β-mercury sulfide [F-43m]; HSE06 with spin-orbit coupling; spin splitting at the bottom of the conduction band with the HSE06 hybrid functional: 0.000 meV; Eg (HSE06+SOC): 0.38 eV; HSE06 spin-splitting energy ΔE at the VBM: 0.000 meV; spin-orbit split-off energy ΔSO (HSE06): 0.062 eV; CBM Rashba splitting coefficient calculated with HSE06: 0.00 eV Å; HSE06 valence-band-edge Rashba constant: 0.01 eV Å [expt.: HgS (F-43m): optical gap 0.54 eV (film, absorption edge from transmission and reflection)]
Na3TlPt2Se4 [P21]; HSE06 with spin-orbit coupling; spin splitting at the bottom of the conduction band with the HSE06 hybrid functional: 29 meV; valence-band-edge valley splitting calculated with HSE06: 0.000 meV; direct–fundamental bandgap difference ΔEg in HSE06 with SOC: 0.24 eV